Calculated properties

When monoclinic RbMnFeCl5 [C2/c] is calculated with r2SCAN+U+rVV10, the calculated energy gap is 2.86 eV.

When a monoclinic Ca2Ni3O8(110) slab [C2/m] (5.0 Å thick film) is calculated with HSEsol, the calculated energy gap is 1.93 eV.

When RbKPaCl6 [P-31c] is calculated with HSE06 hybrid DFT, the calculated energy gap is 3.48 eV.

When trigonal Cs3CmSb2O6 [P-3m1] is calculated with HSE06 hybrid DFT, the calculated energy gap is 3.65 eV.

When monoclinic FrH5I2O6F4 [P21/c] is calculated with r2SCAN meta-GGA, the calculated energy gap is 4.52 eV.

We ran HSE06 hybrid DFT on trigonal Ba3OTe2 [P-3m1] and found that its calculated energy gap is 2.02 eV.

We ran HSE06 hybrid DFT on rhombohedral Ta2Mo2O11 [R-3m] and found that its calculated energy gap is 4.06 eV.

When tetragonal Rh8Au [I4/mmm] is calculated with WC, the calculated energy gap is 0.00 eV.

We ran DFT (PBEsol) on trigonal MgAu3In2 [P-3m1] (same cell size and shape as MgRh3In2) and found that its calculated energy gap is 0.00 eV.

When cubic WSTe [F-43m] is calculated with HSE06 hybrid DFT, the calculated energy gap is 0.00 eV.

We ran HSE06 hybrid DFT on trigonal AcBiTiO6 [P-31c] and found that its calculated energy gap is 3.33 eV.

We ran HSE06 hybrid DFT on monoclinic TiP4O12 [C2/c] and found that its calculated energy gap is 4.19 eV.

We ran HSE06 hybrid DFT on tetragonal Rh4Zn3Al [I4/mmm] and found that its calculated energy gap is 0.00 eV.

When monoclinic seleninyl difluoride (SeOF2) [P21/m] (at a pressure of 2 GPa) is calculated with sX-LDA, the calculated energy gap is 5.26 eV.

We ran HSE06 hybrid DFT on triclinic K2Cu3Ge5O14 [P-1] and found that its calculated energy gap is 3.75 eV.

When InGa2BP4 [R3m] (+1% biaxial strain in the (0001) plane) is calculated with GW (G₀W₀@HSE06), the calculated energy gap is 1.05 eV.

We ran HSE06 hybrid DFT on tetragonal K7O2BrCl2 [I4/mmm] and found that its calculated energy gap is 2.16 eV.

When orthorhombic sodium lanthanum titanate (NaLaTi2O6) [Pmn21] is calculated with HSE06 hybrid DFT, the calculated energy gap is 3.68 eV.

We ran PBE0 on GdN [Fm-3m] and found that its calculated energy gap is 0.58 eV. Measurements on GdN (Fm-3m) find a band gap of 0.95 eV (film, 95 nm, optical absorption).

When Sc2AuZn2 [Cm] is calculated with r2SCAN meta-GGA, the calculated energy gap is 0.00 eV.

We ran r2SCAN+rVV10 on monoclinic digallium selenide (Ga2Se) [P21/c] and found that its calculated energy gap is 0.00 eV.

When CdZnSeTe [R3m] (on the lattice of MgZnSeTe) is calculated with PBEsol0, the calculated energy gap is 1.45 eV.

When La4In3Ga [R-3m] is calculated with HSEsol+SOC, the calculated energy gap is 0.00 eV.

When La2PdCuGe2 [P-6m2] (+2.4% uniaxial strain along [1-100]) is calculated with HISS, the calculated energy gap is 0.00 eV.